* NaBrO2·3H2O (P-1, triclinic): r2SCAN+rVV10 formation energy relative to the convex hull 70 meV atom⁻¹, cohesive energy of the solid 3.33 eV atom⁻¹, mass density 2.38 g cm⁻³
* strontium gold arsenide Sr$_{2}$AuAs (#166): MACE-MPA-0 (machine-learned potential) (remark: without LO-TO splitting) highest Γ-point phonon frequency 137 cm⁻¹
* tungsten pentafluoride (#15): r2SCAN+U+rVV10 Curie-Weiss temperature θ$_{CW}$ 6.6 K
* aluminum molybdenum oxide Al$_{2}$MoO$_{6}$ (#136): DFT (r2SCAN) K$_{0}$ 234 GPa
* YHBrCl (#160): r2SCAN+rVV10 shifted to the HSE06 gap lowest photon energy with direct absorption coefficient α$_{dir}$ ≥ 1 μm⁻¹ 5.00 eV, computed excess of the optical onset over the energy gap 0.01 eV, lowest photon energy with direct absorption coefficient α$_{dir}$ ≥ 10 μm⁻¹ 5.12 eV, direct absorption coefficient at 589 nm 0.00 per μm, ideal solar cell efficiency for a 0.5 μm thick absorber with direct absorption only 0.0 %
* rhombohedral BiI3 (R-3), F on I's site: r2SCAN+rVV10 with HSE06 band edges no-phonon line energy for hole trapping by the defect in charge state -2 1.98 eV, reorganisation energy λ for hole capture by a centre of charge -2 0.63 eV, luminescence band maximum for radiative capture of a hole by the defect with charge -2 1.35 eV, FWHM at 300 K of the luminescence from hole capture by a centre of charge -2 0.43 eV
* Hf$_{6}$IrSn intermetallic (#148): DFT (r2SCAN) ΔE$_{f}$ -0.36 eV atom⁻¹
* H$_{5}$NBr$_{2}$ (#44), same cell size and shape as H$_{5}$NCl$_{2}$: PET-MAD-S 1.6+D3(BJ) (machine-learned potential) (remark: without LO-TO splitting) highest Γ-point phonon frequency 3220 cm⁻¹
* monoclinic Cu$_{2}$SiS$_{3}$: DFT (r2SCAN) wavenumber of the highest-lying longitudinal polar phonon 581 cm⁻¹
* magnesium cadmium oxide MgCdO$_{2}$ (#122): DFT (r2SCAN) valence-band hole effective mass within the ab plane 4.3 mₑ, c-axis hole effective mass 2.2 mₑ
* Zr$_{3}$Co$_{2}$AuAl$_{3}$ intermetallic (#189): r2SCAN + SOC Co orbital moment for magnetization along the c axis 0.044 μB, orbital contribution to the Co magnetic moment with spins oriented along the a axis 0.050 μB
* Hf2InB2 (Cmmm): DFT (r2SCAN) unscreened free-carrier plasma energy ħω_p 4.41 eV, unscreened plasma energy (minimum over polarisation directions) 4.18 eV, energy of the lowest-lying plasmon 18.19 eV, opaque-surface solar absorptance α$_{sol}$ 48 %, visible light transmission (VLT) through a 10 nm film 20 %, width of the photon-energy range with hyperbolic dispersion 0.00 eV
* Sr$_{4}$YIn$_{5}$ intermetallic (#123), (0 0 1) facet, outermost layer half a plane of Sr, subsurface In, Sr, In, Sr and In: DFT (r2SCAN) WF 2.11 eV
* Ta2Bi2O (P1): r2SCAN+rVV10 (remark: the magnetic order is undecided) largest atom-resolved magnetic moment 0.24 μB, J$_{s}$ 0.01 T, modulus of the electron spin polarization P(E$_{F}$) 3 %
* zinc-blende CdTe (F-43m), +1.5% uniaxial strain along [110]: PBEsol+D3(BJ) cell volume per atom 33.2 A^3/atom [experiment: unstrained CdTe (F-43m): volume = 34.01 Å³/atom (diffraction)]
* lithium silver fluoride LiAg$_{2}$F$_{6}$ (#15): DFT (r2SCAN) K$_{0}$ 60 GPa